Calculated properties

We ran DFT (r2SCAN) on phenakite (beryllium silicate) (Be2SiO4) and found that its vibrational entropy (50 K) is 0.7 J/(mol K), its vibrational entropy (100 K) is 7.0 J/(mol K), its vibrational entropy (200 K) is 32.2 J/(mol K), its vibrational entropy (298 K) is 63.0 J/(mol K), its vibrational entropy (600 K) is 148.4 J/(mol K) and its vibrational entropy (1000 K) is 227.5 J/(mol K). As measured, it has a standard entropy of 63.37 J/(mol K) (298.15 K, evaluated compilation). We ran r²SCAN+rVV10 on IrSe2F [#160] and found that its vibrational entropy (50 K) is 14.4 J/(mol K), its vibrational entropy (100 K) is 42.4 J/(mol K), its vibrational entropy (200 K) is 91.2 J/(mol K), its vibrational entropy (298 K) is 126.0 J/(mol K), its vibrational entropy (600 K) is 192.0 J/(mol K) and its vibrational entropy (1000 K) is 242.0 J/(mol K). We ran r²SCAN+U+rVV10 on MoCs2BrCl5 [#107] and found that its vibrational entropy (50 K) is 71.1 J/(mol K), its vibrational entropy (100 K) is 162.9 J/(mol K), its vibrational entropy (200 K) is 289.8 J/(mol K), its vibrational entropy (298 K) is 373.5 J/(mol K), its vibrational entropy (600 K) is 525.6 J/(mol K) and its vibrational entropy (1000 K) is 639.9 J/(mol K). We ran DFT (r2SCAN) on Ni3Rb2S4 [#69] and found that its vibrational entropy (50 K) is 39.6 J/(mol K), its vibrational entropy (100 K) is 103.5 J/(mol K), its vibrational entropy (200 K) is 211.5 J/(mol K), its vibrational entropy (298 K) is 288.9 J/(mol K), its vibrational entropy (600 K) is 438.3 J/(mol K) and its vibrational entropy (1000 K) is 550.8 J/(mol K). When Ca5Ge3H [I4/mcm] is calculated with DFT (r2SCAN), the vibrational entropy (50 K) is 28.8 J/(mol K), the vibrational entropy (100 K) is 100.8 J/(mol K), the vibrational entropy (200 K) is 215.1 J/(mol K), the vibrational entropy (298 K) is 291.6 J/(mol K), the vibrational entropy (600 K) is 436.5 J/(mol K) and the vibrational entropy (1000 K) is 548.1 J/(mol K). When Mn3GaVSe8 [R3m] is calculated with DFT (r2SCAN), the vibrational entropy (50 K) is 61 J/(mol K), the vibrational entropy (100 K) is 177 J/(mol K), the vibrational entropy (200 K) is 358 J/(mol K), the vibrational entropy (298 K) is 477 J/(mol K), the vibrational entropy (600 K) is 698 J/(mol K) and the vibrational entropy (1000 K) is 862 J/(mol K). When Ti3Ni4Bi4 [I-42m] is calculated with DFT (r2SCAN), the vibrational entropy (50 K) is 40 J/(mol K), the vibrational entropy (100 K) is 124 J/(mol K), the vibrational entropy (200 K) is 270 J/(mol K), the vibrational entropy (298 K) is 368 J/(mol K), the vibrational entropy (600 K) is 553 J/(mol K) and the vibrational entropy (1000 K) is 693 J/(mol K). We ran DFT (r2SCAN) on alpha-quartz GeO2 [P3121] and found that its vibrational entropy (50 K) is 4.8 J/(mol K), its vibrational entropy (100 K) is 15.9 J/(mol K), its vibrational entropy (200 K) is 37.8 J/(mol K), its vibrational entropy (298 K) is 56.7 J/(mol K), its vibrational entropy (600 K) is 98.7 J/(mol K) and its vibrational entropy (1000 K) is 134.1 J/(mol K). Measurements on it find a standard entropy of 55.27 J/(mol K) (trigonal, C8 type, 298 K). When BaP3 [#14] is calculated with r²SCAN+rVV10, the vibrational entropy (50 K) is 16.0 J/(mol K), the vibrational entropy (100 K) is 44.4 J/(mol K), the vibrational entropy (200 K) is 90.8 J/(mol K), the vibrational entropy (298 K) is 124.0 J/(mol K), the vibrational entropy (600 K) is 189.2 J/(mol K) and the vibrational entropy (1000 K) is 239.2 J/(mol K). When HfMnSr2Se5 [#36] is calculated with r²SCAN+rVV10, the vibrational entropy (50 K) is 52.2 J/(mol K), the vibrational entropy (100 K) is 143.1 J/(mol K), the vibrational entropy (200 K) is 274.5 J/(mol K), the vibrational entropy (298 K) is 358.2 J/(mol K), the vibrational entropy (600 K) is 512.1 J/(mol K) and the vibrational entropy (1000 K) is 626.4 J/(mol K). We ran DFT (r2SCAN) on ZnCa2P2 [#36] and found that its vibrational entropy (50 K) is 11.0 J/(mol K), its vibrational entropy (100 K) is 42.5 J/(mol K), its vibrational entropy (200 K) is 103.5 J/(mol K), its vibrational entropy (298 K) is 147.0 J/(mol K), its vibrational entropy (600 K) is 230.5 J/(mol K) and its vibrational entropy (1000 K) is 293.5 J/(mol K). We ran DFT (r2SCAN) on Mg2Si5N8 [#9] and found that its vibrational entropy (50 K) is 4 J/(mol K), its vibrational entropy (100 K) is 26 J/(mol K), its vibrational entropy (200 K) is 93 J/(mol K), its vibrational entropy (298 K) is 165 J/(mol K), its vibrational entropy (600 K) is 354 J/(mol K) and its vibrational entropy (1000 K) is 525 J/(mol K). We ran DFT (r2SCAN) on Au2CaGe2 [#139] and found that its vibrational entropy (50 K) is 51.5 J/(mol K), its vibrational entropy (100 K) is 107.0 J/(mol K), its vibrational entropy (200 K) is 182.5 J/(mol K), its vibrational entropy (298 K) is 230.0 J/(mol K), its vibrational entropy (600 K) is 315.5 J/(mol K) and its vibrational entropy (1000 K) is 379.0 J/(mol K). We ran DFT (r2SCAN) on CdAg2SiTeS3 [#8] and found that its vibrational entropy (50 K) is 62.4 J/(mol K), its vibrational entropy (100 K) is 131.2 J/(mol K), its vibrational entropy (200 K) is 232.8 J/(mol K), its vibrational entropy (298 K) is 302.4 J/(mol K), its vibrational entropy (600 K) is 435.2 J/(mol K) and its vibrational entropy (1000 K) is 536.0 J/(mol K). When Au2BaSiTe4 [#23] is calculated with r²SCAN+rVV10, the vibrational entropy (50 K) is 98.4 J/(mol K), the vibrational entropy (100 K) is 192.0 J/(mol K), the vibrational entropy (200 K) is 309.6 J/(mol K), the vibrational entropy (298 K) is 384.8 J/(mol K), the vibrational entropy (600 K) is 520.8 J/(mol K) and the vibrational entropy (1000 K) is 622.4 J/(mol K). When LaMnO4 [P21/c] is calculated with r²SCAN+U, the vibrational entropy (50 K) is 10.8 J/(mol K), the vibrational entropy (100 K) is 38.4 J/(mol K), the vibrational entropy (200 K) is 91.2 J/(mol K), the vibrational entropy (298 K) is 133.2 J/(mol K), the vibrational entropy (600 K) is 222.6 J/(mol K) and the vibrational entropy (1000 K) is 294.6 J/(mol K). We ran DFT (r2SCAN) on L12 Ir3Zr and found that its vibrational entropy (50 K) is 10.8 J/(mol K), its vibrational entropy (100 K) is 45.2 J/(mol K), its vibrational entropy (200 K) is 101.2 J/(mol K), its vibrational entropy (298 K) is 138.4 J/(mol K), its vibrational entropy (600 K) is 206.4 J/(mol K) and its vibrational entropy (1000 K) is 256.8 J/(mol K). When Tm2PbS4 [#62] is calculated with DFT (r2SCAN), the vibrational entropy (50 K) is 44.8 J/(mol K), the vibrational entropy (100 K) is 103.6 J/(mol K), the vibrational entropy (200 K) is 196.0 J/(mol K), the vibrational entropy (298 K) is 259.0 J/(mol K), the vibrational entropy (600 K) is 377.3 J/(mol K) and the vibrational entropy (1000 K) is 465.5 J/(mol K). We ran r²SCAN+rVV10 on AlInBa2Se5 [#36] and found that its vibrational entropy (50 K) is 61.2 J/(mol K), its vibrational entropy (100 K) is 153.0 J/(mol K), its vibrational entropy (200 K) is 281.7 J/(mol K), its vibrational entropy (298 K) is 365.4 J/(mol K), its vibrational entropy (600 K) is 518.4 J/(mol K) and its vibrational entropy (1000 K) is 631.8 J/(mol K). When NiZnF6 [#148] is calculated with r²SCAN+U, the vibrational entropy (50 K) is 10.4 J/(mol K), the vibrational entropy (100 K) is 41.6 J/(mol K), the vibrational entropy (200 K) is 110.4 J/(mol K), the vibrational entropy (298 K) is 168.8 J/(mol K), the vibrational entropy (600 K) is 291.2 J/(mol K) and the vibrational entropy (1000 K) is 389.6 J/(mol K). When ordered BaHf0.5Ti0.5O3 [#99] is calculated with DFT (r2SCAN), the vibrational entropy (50 K) is 8.5 J/(mol K), the vibrational entropy (100 K) is 32.0 J/(mol K), the vibrational entropy (200 K) is 79.0 J/(mol K), the vibrational entropy (298 K) is 116.5 J/(mol K), the vibrational entropy (600 K) is 194.0 J/(mol K) and the vibrational entropy (1000 K) is 255.5 J/(mol K). We ran DFT (r2SCAN) on CaSr5O6 [#12] and found that its vibrational entropy (50 K) is 19 J/(mol K), its vibrational entropy (100 K) is 83 J/(mol K), its vibrational entropy (200 K) is 215 J/(mol K), its vibrational entropy (298 K) is 316 J/(mol K), its vibrational entropy (600 K) is 511 J/(mol K) and its vibrational entropy (1000 K) is 661 J/(mol K). When Cu2CdSiSe3S [Cm] is calculated with DFT (r2SCAN), the vibrational entropy (50 K) is 41.6 J/(mol K), the vibrational entropy (100 K) is 108.0 J/(mol K), the vibrational entropy (200 K) is 210.4 J/(mol K), the vibrational entropy (298 K) is 281.6 J/(mol K), the vibrational entropy (600 K) is 415.2 J/(mol K) and the vibrational entropy (1000 K) is 515.2 J/(mol K). When Gd4Sr3O9 [#146] is calculated with DFT (r2SCAN), the vibrational entropy (50 K) is 42 J/(mol K), the vibrational entropy (100 K) is 133 J/(mol K), the vibrational entropy (200 K) is 302 J/(mol K), the vibrational entropy (298 K) is 430 J/(mol K), the vibrational entropy (600 K) is 688 J/(mol K) and the vibrational entropy (1000 K) is 886 J/(mol K).